{"compound": "AlBS3", "space_group": "Cmc21, No. 36", "system": "T = 300 K", "method": "r2SCAN+rVV10", "lattice thermal conductivity [W/(m K)]": 19, "isotopically pure lattice thermal conductivity [W/(m K)]": 19, "lattice thermal conductivity in 100 nm grains [W/(m K)]": 10, "lattice thermal diffusivity [mm²/s]": 9.8, "isochoric heat capacity [MJ/(m³ K)]": 1.94, "heat capacity weighted anharmonic linewidth percent of frequency": 0.97}
{"compound": "AgYTe2", "space_group": "P-3m1, No. 164", "method": "RPA@r2SCAN", "formation energy [eV/atom]": -1.07}
{"compound": "VSCl", "space_group": "C2/m, No. 12", "method": "r2SCAN+rVV10", "theoretical band gap [eV]": 0.59}
{"compound": "tetragonal Ba2ZrO4(001) on cubic TiPtSn(110)", "method": "r2SCAN+rVV10", "work of separation [J/m²]": 1.47, "shortest distance across [Å]": 1.87, "interface dipole [eV]": -4.07}
{"compound": "ζ-Zn13Mn", "method": "DFT-r2SCAN", "electrons per atom (filled shells, Mn 3d)": 6.2, "band centre from the Fermi level (filled shells, Mn 3d) [eV]": -2.45, "electrons per atom (filled shells, Zn 3d)": 10, "band centre from the Fermi level (filled shells, Zn 3d) [eV]": -7.89}
{"compound": "C6H6N2O4S", "space_group": "P21, No. 4", "method": "r2SCAN+rVV10", "mean electron effective mass [m_e]": 10.00}
{"compound": "RuMo2W3", "space_group": "P4/mmm, No. 123", "method": "optB88-vdW", "formation energy [eV/atom]": 0.10}
{"compound": "alpha-Li2O", "method": "PET-OMAD-S (machine-learned potential)", "volume [Å³/atom]": 8.0, "observed": "volume = 8.18 Å³/atom (diffraction)"}
{"compound": "monoclinic ZrO2", "space_group": "P21/c, No. 14", "system": "(C(O) + Nb(Zr)) complex", "method": "DFT-r2SCAN", "remark": "the host may rearrange around C_O–Nb_Zr(+5); C_O–Nb_Zr(+5) may not be converged; the host may rearrange around C_O(+4)", "binding energy (positive if they attract) (C_O(+4) + Nb_Zr(+1) → C_O–Nb_Zr(+5)) [eV]": -0.46}
{"compound": "Ba6SbAs2I3", "space_group": "C2/m, No. 12", "method": "r2SCAN+rVV10", "energy above hull [meV/atom]": 3, "cohesive energy [eV/atom]": 3.94, "density [g/cm³]": 4.80, "formation energy with spin-orbit coupling [eV/atom]": -1.718}
{"compound": "AuRh4Ti3", "space_group": "P4/mmm, No. 123", "method": "DFT-r2SCAN", "resistivity times mean free path along worst axis [×10⁻¹⁶ Ω m²]": 37.4}
{"compound": "AgAlTeSe", "space_group": "I212121", "system": "F on Te's site, in the growth that favours it most", "method": "r2SCAN+rVV10 with HSE06 band edges", "formation energy with Fermi level at valence band top (charge +1) [eV]": 1.17, "formation energy with Fermi level at valence band top (charge 0) [eV]": 2.68, "formation energy with Fermi level at valence band top (charge -1) [eV]": 3.78}
{"compound": "Rh9MnTi2", "space_group": "P4/mmm, No. 123", "method": "DFT-r2SCAN", "quadrupole coupling size (Mn) [MHz]": 6.02, "highest NQR line (Mn) [MHz]": 1.65}
{"compound": "CrVO4", "space_group": "Imma", "method": "r2SCAN+U", "hole mass (along a) [m_e]": 1.6, "hole mass (along c) [m_e]": 1.6, "hole mass (along b) [m_e]": 1.8}
{"compound": "NiTi2B3", "space_group": "Pmmm, No. 47", "method": "the RPA on formation and cohesion (on r2SCAN's orbitals)", "remark": "from hcp Ti", "formation energy by the RPA [eV per atom]": -0.87}
{"compound": "Ni14MnGe", "space_group": "P4/mmm, No. 123", "method": "DFT-r2SCAN", "states at the Fermi level per eV per atom of its element (Mn 3d)": 0.32, "states at the Fermi level per eV per atom of its element (Ni 3d)": 1.18, "states at the Fermi level per eV per atom of its element (Ge 4s)": 0.059, "states at the Fermi level per eV per atom of its element (Ge 4p)": 0.27}
{"compound": "TcK2I2Cl4", "space_group": "C2/m, No. 12", "method": "r2SCAN+rVV10", "Neel temperature [K]": 21, "mean field temperature [K]": 30, "Curie Weiss temperature [K]": -46, "magnon bandwidth [meV]": 6.5, "fastest magnon speed [km/s]": 5.2, "slowest magnon speed [km/s]": 2.1}
{"compound": "RhScSb2", "space_group": "P-3m1, No. 164", "method": "DFT-r2SCAN", "states at the Fermi level per eV per atom of its element (Sc 3d)": 0.57, "states at the Fermi level per eV per atom of its element (Rh 4d)": 0.46, "states at the Fermi level per eV per atom of its element (Sb 5s)": 0.045, "states at the Fermi level per eV per atom of its element (Sb 5p)": 0.18}
{"compound": "pyrochlore Hf2Gd2O7", "method": "DFT-r2SCAN", "quadrupole coupling size (Hf) [MHz]": 2869, "highest NQR line (Hf) [MHz]": 615}
{"compound": "Nb3Sc2MgN6", "space_group": "C2/m, No. 12", "method": "DFT-r2SCAN", "interband ε2 (3 eV)": 6.7, "interband ε2 (5 eV)": 4.9}
{"compound": "Pd5Pt6Ag", "space_group": "Immm", "method": "DFT-r2SCAN", "plasma frequency [eV]": 5.00, "rms Fermi velocity [×10⁵ m/s]": 3.15, "resistivity times mean free path [×10⁻¹⁶ Ω m²]": 7.43, "lowest plasma frequency [eV]": 4.68, "highest plasma frequency [eV]": 5.35, "resistivity times mean free path along best axis [×10⁻¹⁶ Ω m²]": 6.66}
{"compound": "CaZrSi2O7", "space_group": "C2", "system": "O vacancy, site 2b at 0 0.23 0.5, in the growth that favours it most", "method": "r2SCAN with HSE06 band edges", "remark": "further charges may be stable", "formation energy with Fermi level in mid gap [eV]": -0.03}
{"compound": "SnCs2OS2", "space_group": "C2/m, No. 12", "method": "r2SCAN+rVV10", "theoretical least direct gap [eV]": 2.79, "theoretical band gap with spin-orbit coupling [eV]": 2.79}
{"compound": "BaMgInGe2", "space_group": "I-4m2", "method": "DFT-r2SCAN", "bulk modulus [GPa]": 48}
{"compound": "InBiS3", "space_group": "P21/m, No. 11", "system": "V(S), atomic position 2e: 0.75, 0.25, 0.48", "method": "r2SCAN+rVV10 with HSE06 band edges", "remark": "further charges may be stable", "emission width at 300 K (electron capture at charge +1) [eV]": 0.39}
{"compound": "AlScCO", "space_group": "P63mc, No. 186", "system": "V(Sc), at the allowed chemical potentials that minimize its formation energy", "method": "r2SCAN with HSE06 band edges", "remark": "further charges may be stable", "formation energy with Fermi level at valence band top (charge +3) [eV]": 4.32, "formation energy with Fermi level at valence band top (charge +2) [eV]": 5.24, "formation energy with Fermi level at valence band top (charge +1) [eV]": 5.97, "formation energy with Fermi level at valence band top (charge -3) [eV]": 8.01}
{"compound": "KBa2NpO5", "space_group": "Immm", "method": "DFT-r2SCAN", "electron density of states mass [m_e]": 26, "effective density of conduction states at 300 K [per cm³]": 3.2e+21, "distance to the next conduction band of its spin [eV]": 0.00, "hole mass [m_e]": 43, "hole density of states mass [m_e]": 12, "effective density of valence states at 300 K [per cm³]": 1e+21}
{"compound": "C18H6F6N2O4", "space_group": "P21/c, No. 14", "system": "S(F), 4e (0.33, 0.02, 0.72), μi from equilibrium with the host's decomposition phases", "method": "r2SCAN+rVV10 with HSE06 band edges", "remark": "further charges may be stable", "formation energy with Fermi level in mid gap [eV]": 1.81}
{"compound": "a-B68C32 (at.%, ρ = 1.972 g/cm³)", "method": "r2SCAN+rVV10", "remark": "a learned potential made the glass", "pressure [GPa]": -5.3}
{"compound": "W2AlLiN4", "space_group": "Pnnm, No. 58", "method": "DFT-HSE06", "theoretical band gap [eV]": 1.32}
{"compound": "NbScSi2O8", "space_group": "I-4m2, No. 119", "system": "positive charge carriers (holes)", "method": "HSE06+SOC", "highest power factor over relaxation time (300 K) [×10¹⁰ W/(m K² s)]": 9.1, "highest power factor over relaxation time (600 K) [×10¹⁰ W/(m K² s)]": 31, "highest power factor over relaxation time (900 K) [×10¹⁰ W/(m K² s)]": 51}
{"compound": "Sn2Rh3Sc", "space_group": "P-3m1, No. 164", "method": "DFT-r2SCAN", "theoretical band gap with spin-orbit coupling [eV]": 0.00}